Computed values

With r²SCAN, we obtain for monoclinic lutetium yttrium oxide LuY15O24 (C2) a shear elastic modulus of 66.6 GPa, an elastic modulus (E) of 174 GPa, a Poisson's ratio of 0.31, a theoretical density of 5.29 g/cm^3, a K of 150 GPa and a universal anisotropy factor AU of 0.11.

With r²SCAN, we obtain for Hf2ZrIr9 (P4/mmm) a shear elastic modulus of 167 GPa, an elastic modulus (E) of 421 GPa, a Poisson's ratio of 0.26, a theoretical density of 19.6 g/cm^3, a K of 297 GPa and a universal anisotropy factor AU of 0.59.

Calculations on orthorhombic intermetallic Sc2Mg5In (Amm2) with r²SCAN yield a shear elastic modulus of 27.3 GPa, an elastic modulus (E) of 69.4 GPa, a Poisson's ratio of 0.27, a theoretical density of 3.03 g/cm^3, a K of 50.6 GPa and a universal anisotropy factor AU of 0.64.

Calculations on orthorhombic Ag2PS3 (P212121) with r²SCAN yield a shear elastic modulus of 14.2 GPa, an elastic modulus (E) of 37.6 GPa, a Poisson's ratio of 0.32, a theoretical density of 4.60 g/cm^3, a K of 33.7 GPa and a universal anisotropy factor AU of 0.45.

Calculations on monoclinic rhodium hafnium oxide Rh2Hf3O9 (C2/c) with r²SCAN yield a shear elastic modulus of 86 GPa and an elastic modulus (E) of 225 GPa.

With r²SCAN, we obtain for rocksalt MgPo a shear elastic modulus of 29 GPa and an elastic modulus (E) of 70 GPa.

Calculations on melilite-type Ba2FeGe2O7 with r²SCAN+U yield a shear elastic modulus of 32.5 GPa, an elastic modulus (E) of 86.0 GPa, a Poisson's ratio of 0.32, a theoretical density of 4.90 g/cm^3, a K of 80.0 GPa and a universal anisotropy factor AU of 0.06.

Calculations on monoclinic strontium indium ruthenium oxide Sr2InRuO6 (P21/c) with r²SCAN yield a shear elastic modulus of 70.8 GPa, an elastic modulus (E) of 185 GPa, a Poisson's ratio of 0.31, a theoretical density of 6.21 g/cm^3, a K of 160 GPa and a universal anisotropy factor AU of 0.07.

Calculations on WFeIr2 (I4/mmm) with r²SCAN yield a shear elastic modulus of 157 GPa, an elastic modulus (E) of 403 GPa, a Poisson's ratio of 0.28, a theoretical density of 18.4 g/cm^3, a K of 308 GPa and a universal anisotropy factor AU of 0.76.

With r²SCAN, we obtain for Zr4Ru (I4/m) a shear elastic modulus of 49 GPa and an elastic modulus (E) of 127 GPa.

Calculations on RbLiZn2O3 (P42/mnm) with r²SCAN yield a shear elastic modulus of 37.7 GPa, an elastic modulus (E) of 98.1 GPa, a Poisson's ratio of 0.30, a theoretical density of 4.96 g/cm^3, a K of 82.1 GPa and a universal anisotropy factor AU of 0.12.

Calculations on Ti3Re2Ag (P4/mmm) with r²SCAN+rVV10 yield a shear elastic modulus of 65 GPa and an elastic modulus (E) of 174 GPa.

With r²SCAN, we obtain for rhombohedral intermetallic Hf2V3Ru (R-3m) a shear elastic modulus of 59.8 GPa, an elastic modulus (E) of 162 GPa, a Poisson's ratio of 0.36, a theoretical density of 10.5 g/cm^3, a K of 186 GPa and a universal anisotropy factor AU of 0.07.

Calculations on orthorhombic bismuth indium sulfide BiIn2S4 (Imma) with r²SCAN+rVV10 yield a shear elastic modulus of 9.7 GPa, an elastic modulus (E) of 27.7 GPa, a Poisson's ratio of 0.42, a theoretical density of 5.25 g/cm^3, a K of 60.6 GPa and a universal anisotropy factor AU of 0.51.

Calculations on cubic cesium lithium molybdenum oxide CsLiMoO4 (F-43m) with r²SCAN yield a shear elastic modulus of 13.7 GPa, an elastic modulus (E) of 36.5 GPa, a Poisson's ratio of 0.33, a theoretical density of 3.34 g/cm^3, a K of 36.6 GPa and a universal anisotropy factor AU of 1.1.

With r²SCAN, we obtain for cubic ordered Hf0.5Zr0.5Ru (Fm-3m) a shear elastic modulus of 99 GPa and an elastic modulus (E) of 256 GPa.

Calculations on β′-As2Te3 with r²SCAN+rVV10 yield a shear elastic modulus of 20.2 GPa, an elastic modulus (E) of 47.9 GPa, a Poisson's ratio of 0.19, a theoretical density of 6.18 g/cm^3, a K of 19.8 GPa and a universal anisotropy factor AU of 2.6. Measurements on As2Te3 (C2/m) find a bulk modulus of 24 GPa (powder, high-pressure X-ray diffraction). Measurements on As2Te3 (monoclinic, C2/m) find a density of 6.25 g/cm³.

With r²SCAN, we obtain for monoclinic NaH5P2O6 (Cc) a shear elastic modulus of 14 GPa and an elastic modulus (E) of 36 GPa.

With r²SCAN, we obtain for Y2ScZn6 (P6/mmm) a shear elastic modulus of 50.4 GPa, an elastic modulus (E) of 124 GPa, a Poisson's ratio of 0.23, a theoretical density of 5.96 g/cm^3, a K of 75.1 GPa and a universal anisotropy factor AU of 0.34.

With r²SCAN, we obtain for tetragonal Ba2Au4Ge3Sb (P-4m2) a shear elastic modulus of 23.0 GPa, an elastic modulus (E) of 62.5 GPa, a Poisson's ratio of 0.36, a theoretical density of 9.78 g/cm^3 and a K of 72.0 GPa.

With r²SCAN, we obtain for TbAg2Si2 (I4/mmm) a shear elastic modulus of 59.9 GPa, an elastic modulus (E) of 152 GPa, a Poisson's ratio of 0.26, a theoretical density of 7.79 g/cm^3, a K of 107 GPa and a universal anisotropy factor AU of 0.12.

Calculations on monoclinic samarium magnesium platinum oxide Sm2MgPtO6 (P21/c) with r²SCAN yield a shear elastic modulus of 76 GPa and an elastic modulus (E) of 199 GPa.

Calculations on BaNiTiS3 (Cmcm) with r²SCAN yield a shear elastic modulus of 45.7 GPa, an elastic modulus (E) of 114 GPa, a Poisson's ratio of 0.25, a theoretical density of 4.84 g/cm^3, a K of 75.8 GPa and a universal anisotropy factor AU of 0.33.

With r²SCAN, we obtain for hexagonal cobalt telluride CoTe (P63/mmc) a shear elastic modulus of 44.9 GPa, an elastic modulus (E) of 114 GPa, a Poisson's ratio of 0.27, a theoretical density of 8.30 g/cm^3, a K of 81.2 GPa and a universal anisotropy factor AU of 0.01. When it is measured, the density is 8.77 g/cm³ (B8).